At the DFT (r2SCAN) level, Sr3Ni6As4P2 [Immm] shows a Sr 4d PDOS at E_F (states/eV/Sr atom) of 0.36, a Ni 3d PDOS at E_F (states/eV/Ni atom) of 0.76, an As 4s PDOS at E_F (states/eV/As atom) of 0.031, an As 4p PDOS at E_F (states/eV/As atom) of 0.54 and a P 3p PDOS at E_F (states/eV/P atom) of 0.30.
At the DFT (r2SCAN) level, monoclinic FeO₂Cl [#12] (remark: doubtful: the gap is so narrow that the bands may be crossed or inverted) shows a theoretical band gap of 0.14 eV.
At the DFT (r2SCAN) level, triclinic Na₃Mn₂InS₆ [#2] shows an electron density-of-states effective mass of 4.0 mₑ, a conduction band effective density of states N_c at 300 K of 2e+20 per cm³, an energy difference from the first conduction band to the next with the same spin of 1.02 eV, a hole effective mass m_p* of 2.5 mₑ, a hole DOS effective mass of 4.9 mₑ and an effective DOS N_v (T = 300 K) of 2.7e+20 per cm³.
At the r2SCAN shifted to the HSE06 gap level, monoclinic CmTaO₄ [#15] shows a refractive index extrapolated to infinite wavelength of 2.07, an ε_∞ of 4.30, a n at 589 nm of 2.11, a long-wavelength Δn of 0.079, a Δn(589 nm) of 0.086 and a constringence of 43.
According to DFT (r2SCAN), 4H-germanium (P63/mmc before relaxation) has a volume per atom of 22.8 Å³ per atom. As measured, Ge (Fd-3m) has a volume of 22.64 Å³/atom (298 K, diffraction).
According to DFT (r2SCAN), tetragonal Pd₉ZnBi₂ [#123] has a second-order elastic constant C11 of 196 GPa, a second-order elastic constant C12 of 133 GPa, a second-order elastic constant C13 of 128 GPa, a second-order elastic constant C33 of 189 GPa, a second-order elastic constant C44 of 61.2 GPa and a second-order elastic constant C66 of 54.9 GPa.
At the r2SCAN+rVV10 level, tetragonal Co₅SbTe₂ [#139] shows an elastic stiffness constant C33 of 53.43 GPa, an elastic stiffness constant C44 of 20.86 GPa and a polycrystalline Poisson's ratio ν (Hill average) of 0.216.
According to mBEEF, tetragonal Nb₈TaIr₂₃ [#123] has an average DOS within approximately ±0.4 eV of the Fermi level of 0.446 states/eV per atom.
According to r2SCAN+rVV10, monoclinic In₄IBrCl₂ [#10] has a distance to the convex hull of 74 meV atom⁻¹, a cohesive energy per atom of 2.77 eV atom⁻¹, a calculated density of 4.92 g/cm3 and a formation energy per atom including spin-orbit coupling of -0.737 eV atom⁻¹.
At the r2SCAN+U level, PbGa2UBr8 [P2/m] shows an electron mass parallel to the a-axis of 12 mₑ.
At the DFT (r2SCAN) level, trigonal VMnCAs [#164] shows a Drude plasma frequency of 2.35 eV, a root-mean-square Fermi velocity of 2.68 ×10⁵ m/s, a ρ_0 × λ of 25.9 ×10⁻¹⁶ Ω m², a plasma frequency along the direction where it is lowest of 2.26 eV, a largest principal plasma frequency of 2.51 eV and a ρλ along the most favorable axis of 23.5 ×10⁻¹⁶ Ω m².
According to r2SCAN+rVV10, P-3m1 hafnium disulfide (0001)/R-3 barium hexafluorostannate (11-20) has a work per unit area to separate the interface into two free surfaces of 0.22 J m⁻², a minimum interfacial distance of 2.94 Å and an interface dipole Δ of -0.19 eV.